First-principles data

According to RPA+ on HSE06's orbitals, H hopping between interstitial positions in O2Si (α-quartz, charge state +1) (remark: this method missed its lab check) has a migration barrier (along [0 0 1]) of 0.40 eV.

At the PET-OMat-S+D3(BJ) (machine-learned potential) level, rhombohedral Al2Ga2In3P7 (R3m) shows a lowest optical phonon at the zone centre (negative if imaginary) of 34.26 cm⁻¹, a mean lattice thermal conductivity at 300 K of 25.98 W/(m K), a lattice thermal conductivity across the c axis at 300 K of 30.27 W/(m K), a lattice thermal conductivity along the c axis at 300 K of 17.42 W/(m K) and a mean lattice thermal conductivity at 300 K with a single isotope of each element of 26.37 W/(m K).

According to r2SCAN meta-GGA, the Bi_Cu defect in tetragonal Cr2CuTe4 (I41/amd) (1 out of 4) has a substitution energy of 1.1 eV.

At the r2SCAN meta-GGA level, cubic GaS4Sc2 (Fd-3m) shows a shear modulus of 36.0 GPa, a Young's modulus of 93.3 GPa, a Poisson ratio of 0.29, a density of 3.33 g/cm³, a hydrostatic bulk modulus of 75.7 GPa and a universal anisotropy index of 0.01.

At the optB88-vdW level, the neutral V_Sn defect (site 1 of 3) in tetragonal AuCu3Sn4Sr2 (P-4m2) (30-atom host supercell, chemical potentials taken from the elemental phases) (remark: doubtful: it includes the strain energy of another functional's geometry) shows a formation energy of 1.1 eV.

According to r2SCAN+rVV10, Fd-3m ZrW2(111) on P-3m1 Mg3Sb2(0001) has a shortest distance across of 2.83 Å and an interface dipole of 2.22 eV.

At the r2SCAN shifted to the HSE06 gap level, rutile-type O2Zr shows a refractive index at long wavelengths of 2.06, an electronic permittivity of 4.25, a refractive index at 589 nm of 2.11, a birefringence at long wavelengths of 0.112, a birefringence at 589 nm of 0.117 and a Abbe number of 36. When O2Zr (phase not stated) is measured, the refractive index is 2.1 (at 633 nm) and the size of the birefringence is 0.07. When O2Zr (tetragonal, P42/nmc) is measured, the electronic permittivity is 4.9 (orientation average).

According to r2SCAN+rVV10, orthorhombic PSiSn (Cmcm) has a bulk modulus of 59 GPa.

At the HSE06 hybrid DFT level, tetragonal GaWZn2 (P4/mmm) shows a density of states within about 0.2 eV of the Fermi level of 0.423 states/eV per atom, a mean Fermi velocity of 5.432 10⁵ m/s, a shear modulus (Hill average) of 64.34 GPa, a Young's modulus (Hill average) of 169.5 GPa, an elastic constant C11 of 207.8 GPa and an elastic constant C12 of 128.1 GPa.

According to r2SCAN meta-GGA, YSc2Al9 (P63/mmc) has a density of 3.28 g/cm³, an energy above competing phases of 32 meV/atom, a cohesive energy of 4.16 eV/atom and a states at Fermi level of 0.33 per eV per atom.

According to r2SCAN+rVV10, trigonal Ag3Bi3NiSc (P3m1) (spin-unpolarized) has a density of 9.59 g/cm³, a cohesive energy of 3.43 eV/atom and a states at Fermi level of 0.388 per eV per atom.

At the r2SCAN+rVV10 level, trigonal CdCl2PtTe2 (P-3m1) shows a calculated band gap of 0.8 eV.

According to r2SCAN meta-GGA, orthorhombic NpSi (Cmcm) (remark: metallic, and in good metals electrons carry most of the heat) has a bulk over shear modulus of 1.42, a longitudinal sound speed of 3.80 km/s, a transverse sound speed of 2.29 km/s, a mean sound speed of 2.53 km/s, a Debye temperature of 267 K and a minimum lattice thermal conductivity of 0.59 W/(m K).

At the r2SCAN+rVV10 level, Y5Ge3C (P63/mcm) shows a net magnetic moment of 0.0 μB per atom.

At the r2SCAN meta-GGA level, triclinic CuNa2O10Si4 (P-1) shows a volume of 13 Å³ per atom. In experiments on it, the volume is 13.15 Å³/atom (diffraction).

At the r2SCAN meta-GGA level, orthorhombic BCo (Pnma) shows a zero point swelling of 0.85 % of volume, a volume at 300 K of 7.64 Å³/atom, a density at 300 K of 7.57 g/cm³, a static bulk modulus of 322 GPa, a bulk modulus at 0 K of 312 GPa and a bulk modulus at 300 K of 308 GPa. When it is measured, the volume is 7.86 Å³/atom (diffraction) and the density is 7.25 g/cm³ (single crystal, 291 K, specific gravity).

At the r2SCAN meta-GGA level, Hf2ZrC3 (Pnma) shows a bulk modulus of 241 GPa.

According to r2SCAN meta-GGA, cubic KNb4O12Sr3 (Im-3m) has a net magnetic moment of 0.0 μB per atom.

At the r2SCAN meta-GGA level, HfNbMo4 (Cmmm) shows a resistivity times mean free path along worst axis of 14.9 ×10⁻¹⁶ Ω m².

At the r2SCAN meta-GGA level, hexagonal In2Yb (P63/mmc) shows a reflectance (450 nm) of 61 %, a reflectance (550 nm) of 66 %, a reflectance (633 nm) of 63 % and a reflectance (650 nm) of 61 %.